First-principles data

r2SCAN meta-GGA run on CdHgTl2F6 in C2/m finished: distance to the convex hull = 20 meV per atom, energy of cohesion = 3.09 eV atom⁻¹, mass per unit volume = 7.97 g/cm^3, spin-orbit-corrected formation energy per atom = -1.947 eV atom⁻¹
LDA+U run on CrCdF6 in R-3 finished: V/N = 12 Å³ per atom [experimental value: volume 13.42 Å³/atom (diffraction)]
r2SCAN meta-GGA run on CuNaCl4 in P21/c finished: r2SCAN Eg w/o SOC = 0.84 eV
r2SCAN+rVV10 run on C8H17BrN2 in P21 finished: bulk-to-shear modulus ratio = 2.84, speed of sound (longitudinal) = 3.49 km s⁻¹, transverse sound velocity = 1.71 km s⁻¹, average sound speed v_avg = 1.92 km s⁻¹, ΘD = 282 K, κ_min = 0.94 W/mK
DFT (PBEsol) run on CrMoTa2 in Fm-3m (remark: without LO-TO splitting) finished: highest phonon wavenumber at q = 0 (without LO–TO splitting) = 249 1/cm
HSE06 hybrid DFT run on Zr3Pr2O8Cl2 in Pbcn (remark: 4f levels left out) finished: calculated direct gap Eg^dir = 5.89 eV, calculated Eg^SOC = 5.84 eV
r2SCAN+rVV10 run on Sn3Cs2Br8 in C2/m finished: distance to the convex hull = 69 meV per atom, energy of cohesion = 3.01 eV atom⁻¹, mass per unit volume = 4.08 g/cm^3, spin-orbit-corrected formation energy per atom = -1.171 eV atom⁻¹
r2SCAN+rVV10 run on HgRb2Cl2F2 in I4/mmm finished: distance to the convex hull = 0.0 meV per atom, energy of cohesion = 3.08 eV atom⁻¹, mass per unit volume = 4.70 g/cm^3, spin-orbit-corrected formation energy per atom = -2.101 eV atom⁻¹
r2SCAN meta-GGA run on Y2RuZn3 in R-3m finished: Bader partial charge averaged over Y sites = 1.51 e, Bader partial charge averaged over Ru sites = -1.36 e, Bader partial charge averaged over Zn sites = -0.55 e
r2SCAN meta-GGA run on Sc6SnAs2Te3 in C2/m finished: average interband ε₂ between 800 and 2500 nm = 10
HSE06 hybrid DFT run on Mg(XeF2)2(AsF6)2 in Pbam finished: electronic part of the relative permittivity (εel) = 2.06, index of refraction = 1.44, n_max − n_min = 0.108, normal-incidence reflectance below the band gap = 0.032, electronic polarizability = 20.7 Å³ per formula unit
HSE06+SOC run on LiBa4CuO10C2 in I-42m, holes in the valence band finished: 900 K Seebeck coefficient when doped to 1e+18 carriers per cubic centimeter = 728 μV K⁻¹, 900 K Seebeck coefficient when doped to 1e+19 carriers per cubic centimeter = 530 μV K⁻¹, 900 K Seebeck coefficient when doped to 1e+20 carriers per cubic centimeter = 332 μV K⁻¹, 900 K Seebeck coefficient when doped to 1e+21 carriers per cubic centimeter = 146 μV K⁻¹
DFT (PBEsol) run on Al5GaInP7 in R3m, neutral Al on the P site (site 5 of 7), 42-atom supercell, referenced to the pure elements finished: defect formation enthalpy ΔHf = 4.0 eV
HSE06+SOC run on MgInGaSe4 in I-4, holes finished: 300 K Seebeck coefficient when doped to 1e+18 carriers per cubic centimeter = 590 μV K⁻¹, 300 K Seebeck coefficient when doped to 1e+19 carriers per cubic centimeter = 393 μV K⁻¹, 300 K Seebeck coefficient when doped to 1e+20 carriers per cubic centimeter = 206 μV K⁻¹, 300 K Seebeck coefficient when doped to 1e+21 carriers per cubic centimeter = 72 μV K⁻¹
r2SCAN meta-GGA run on Rh9WV2 in R-3m finished: orbital-resolved DOS at EF for V 3d (eV⁻¹ per V atom) = 0.47, orbital-resolved DOS at EF for W 5d (eV⁻¹ per W atom) = 0.25, orbital-resolved DOS at EF for Rh 4d (eV⁻¹ per Rh atom) = 0.57
r2SCAN meta-GGA run on CuLaTeS in P21/c, T = 600 K finished: heat-carrier mean free path (median) = 13 nm, median phonon group velocity (heat-carrying modes) = 2.1 km s⁻¹, median heat-carrier lifetime = 6.1 ps